First-principles data

r²SCAN gives Pt7InSn2Bi2 (I4/mmm) an E_hull of 91 meV per atom, a cohesive energy of 4.79 eV/atom, a D(EF) of 0.49 per eV per atom, a Sommerfeld constant without mass enhancement of 13.8 mJ/(mol K²), a calculated density of 13.92 g/cm3 and a spin-orbit-corrected formation energy per atom of -0.291 eV/atom. PBEsol+DMFT predicts that the Sc₆MnAs₂(10-10) surface (P-62m) (6.2 Å film) has a γ of 30.195 mJ/(mol K²). r²SCAN gives Y₂Pt₄GaSn₃ (P-4m2) an E_hull of 109 meV per atom, a cohesive energy of 5.23 eV/atom, a D(EF) of 0.47 per eV per atom, a Sommerfeld constant without mass enhancement of 11.1 mJ/(mol K²), a calculated density of 10.99 g/cm3 and a spin-orbit-corrected formation energy per atom of -0.846 eV/atom. PBEsol+DMFT predicts that CsCl-type CoSi (-0.75% biaxial strain in the (001) plane) has a γ of 6.602 mJ/(mol K²). Measurements on CoSi (P213) find a Sommerfeld coefficient of 1 mJ/(mol K²) (at a low temperature, from the heat capacity, on a single crystal). r2SCAN+rVV10 gives PtTe2 (R-3m) an E_hull of 26 meV per atom, a cohesive energy of 4.11 eV/atom, a D(EF) of 0.24 per eV per atom, a Sommerfeld constant without mass enhancement of 1.71 mJ/(mol K²), a calculated density of 9.19 g/cm3 and a spin-orbit-corrected formation energy per atom of -0.378 eV/atom. In experiments on PtTe2 (P-3m1), the formation enthalpy is -81 kJ/mol (powder, 298.15 K, calorimetry). In experiments on PtTe2 (moncheite, P-3m1), the density is 10.16 g/cm³. PET-OMAD-S (machine-learned potential) predicts that 4H-SiC (started as P63mc) has an entropy at 298.15 K of 17.394 J/(mol K). As measured, SiC (phase not stated) has a standard entropy of 16.61 J/(mol K) (298.15 K). r2SCAN+rVV10 gives Ge–Sb–Se glass (20 at.% Ge, 14 at.% Sb and 66 at.% Se) (remark: a learned potential made the glass) a vibrational entropy at 300 K of 5.03 k_B per atom and a phonon zero-point energy of 26.5 meV per atom. r2SCAN+U predicts that PtCr₂O₆ (Pnnm) has an E_hull of 63 meV per atom, a D(EF) of 0.15 per eV per atom, a Sommerfeld constant without mass enhancement of 3.06 mJ/(mol K²), a calculated density of 6.98 g/cm3 and a spin-orbit-corrected formation energy per atom of -1.582 eV/atom. r²SCAN predicts that gamma-TiH (P4₂/mmc) has an E_hull of 0.0 meV per atom, a cohesive energy of 3.93 eV/atom, a D(EF) of 0.44 per eV per atom, a Sommerfeld constant without mass enhancement of 2.06 mJ/(mol K²) and a calculated density of 4.10 g/cm3. PET-MAD, harmonic, at constant volume, on a structure that the potential relaxed and DFT didn't gives LaMg3N3 (C2/m) a harmonic phonon heat capacity at 298 K calculated with a machine-learned potential of 136.5 J/(mol K). r2SCAN+U gives Mg₂CoF₆ (R3) a vibrational contribution to the entropy at 50 K of 9.0 J/(mol K), a vibrational contribution to the entropy at 100 K of 39.6 J/(mol K), a vibrational contribution to the entropy at 200 K of 117.9 J/(mol K), a vibrational contribution to the entropy at 298 K of 185.4 J/(mol K), a vibrational contribution to the entropy at 600 K of 326.7 J/(mol K) and a vibrational contribution to the entropy at 1000 K of 437.4 J/(mol K). PET-OMAD-S (machine-learned potential) predicts that cubic MgO₂ has a coefficient of linear expansion at 300 K averaged over the three principal axes of 8.712 ×10⁻⁶ K⁻¹, a thermodynamic Grüneisen parameter γth at 300 K of 1.089, a constant-pressure heat capacity at 300 K of 54.72 J/(mol K) and an entropy at 298.15 K of 43.35 J/(mol K). r²SCAN predicts that AgGa₂Al₅ (I4/mmm) has an E_hull of 82 meV per atom, a cohesive energy of 3.24 eV/atom, a D(EF) of 0.30 per eV per atom, a Sommerfeld constant without mass enhancement of 5.60 mJ/(mol K²) and a calculated density of 4.86 g/cm3. r²SCAN predicts that Sc₂W₃Si₄ (Pnma) has an E_hull of 0.0 meV per atom, a cohesive energy of 6.23 eV/atom, a D(EF) of 0.30 per eV per atom, a Sommerfeld constant without mass enhancement of 6.30 mJ/(mol K²), a calculated density of 8.98 g/cm3 and a spin-orbit-corrected formation energy per atom of -0.583 eV/atom. r2SCAN+rVV10, harmonic, at constant volume gives TmRhTe (F-43m) (element: Te) a Cv (r2SCAN, harmonic, T = 298 K) of 72.3 J/(mol K). r2SCAN+rVV10 gives Ca₄Ni₃Bi₈ (P-4m2) an E_hull of 66 meV per atom, a cohesive energy of 3.38 eV/atom, a D(EF) of 0.60 per eV per atom, a Sommerfeld constant without mass enhancement of 21.1 mJ/(mol K²), a calculated density of 8.45 g/cm3 and a spin-orbit-corrected formation energy per atom of -0.435 eV/atom. PBEsol+DMFT predicts that Heusler NbCo₂Al (Fm-3m) (+1.6% biaxial strain in the (001) plane) has a γ of 27.880 mJ/(mol K²). r2SCAN+rVV10 gives NiTeF₂ (P2/c) an E_hull of 169 meV per atom, a cohesive energy of 3.83 eV/atom, a D(EF) of 0.15 per eV per atom, a Sommerfeld constant without mass enhancement of 1.40 mJ/(mol K²), a calculated density of 5.29 g/cm3 and a spin-orbit-corrected formation energy per atom of -1.540 eV/atom. r²SCAN gives Na2Cd(SO4)2·4H2O (P21/c) a CV at 50 K of 80 J/(mol K), a CV at 100 K of 172 J/(mol K), a CV at 200 K of 280 J/(mol K), a CV at 298 K of 352 J/(mol K), a CV at 600 K of 468 J/(mol K) and a CV at 1000 K of 530 J/(mol K). r²SCAN gives MgIrCuZn (F-43m) an E_hull of 69 meV per atom, a cohesive energy of 3.77 eV/atom, a D(EF) of 0.32 per eV per atom, a Sommerfeld constant without mass enhancement of 3.04 mJ/(mol K²), a calculated density of 10.36 g/cm3 and a spin-orbit-corrected formation energy per atom of -0.203 eV/atom. PBEsol+DMFT gives ZrTiZnGa (I-4m2) a γ of 9.476 mJ/(mol K²). PBEsol+DMFT gives Ti2W10Al3Cu (Fmm2) (+3% biaxial strain in the (001) plane) a γ of 29.66 mJ/(mol K²). r2SCAN+rVV10 predicts that Ba₂PdGa (R3m) has an E_hull of 6 meV per atom, a cohesive energy of 3.52 eV/atom, a D(EF) of 0.73 per eV per atom, a Sommerfeld constant without mass enhancement of 6.84 mJ/(mol K²) and a calculated density of 4.92 g/cm3. r²SCAN gives Hf2ZrMn (P4/mmm) an E_hull of 102 meV per atom, a cohesive energy of 5.39 eV/atom, a D(EF) of 0.97 per eV per atom, a Sommerfeld constant without mass enhancement of 9.12 mJ/(mol K²), a calculated density of 10.16 g/cm3 and a spin-orbit-corrected formation energy per atom of 0.013 eV/atom. r2SCAN, harmonic, at constant volume gives ZnGa₂₆N₂₇ (F-43m) (element: N) a Cv (r2SCAN, harmonic, T = 298 K) of 950 J/(mol K). r2SCAN+U predicts that CrNbO4 (C2/m) has a CV at 50 K of 9.0 J/(mol K), a CV at 100 K of 36.0 J/(mol K), a CV at 200 K of 82.8 J/(mol K), a CV at 298 K of 108.6 J/(mol K), a CV at 600 K of 136.2 J/(mol K) and a CV at 1000 K of 144.6 J/(mol K). PBEsol+DMFT gives 2H-VTe₂ a γ of 18.381 mJ/(mol K²). PBEsol+DMFT predicts that Nb₂SnC (Cmcm) has a γ of 4.184 mJ/(mol K²). Experiment gives Nb2SnC (MAX phase, P63/mmc) a Sommerfeld coefficient of 5.72 mJ/(mol K²) (low-temperature heat capacity). r²SCAN predicts that Y₂Pd₃AuGa₄ (P-4m2) has an E_hull of 49 meV per atom, a cohesive energy of 4.32 eV/atom, a D(EF) of 0.54 per eV per atom, a Sommerfeld constant without mass enhancement of 12.8 mJ/(mol K²), a calculated density of 8.67 g/cm3 and a spin-orbit-corrected formation energy per atom of -0.794 eV/atom. PBEsol+DMFT predicts that V2CSn MAX phase (P63/mmc) has a γ of 8.596 mJ/(mol K²). r2SCAN+rVV10 predicts that Rb₂IrCl₆ (Fm-3m) has an E_hull of 0.0 meV per atom, a cohesive energy of 3.42 eV/atom, a D(EF) of 0.68 per eV per atom, a Sommerfeld constant without mass enhancement of 14.31 mJ/(mol K²), a calculated density of 4.11 g/cm3 and a spin-orbit-corrected formation energy per atom of -1.540 eV/atom. Experimentally, it has a formation enthalpy of -290.9 kcal/mol, or -1.402 eV/atom (298 K). r²SCAN gives PdCu3Au4 (P4/mmm) an E_hull of 10 meV per atom, a cohesive energy of 3.76 eV/atom, a D(EF) of 0.30 per eV per atom, a Sommerfeld constant without mass enhancement of 5.60 mJ/(mol K²), a calculated density of 15.08 g/cm3 and a spin-orbit-corrected formation energy per atom of -0.091 eV/atom.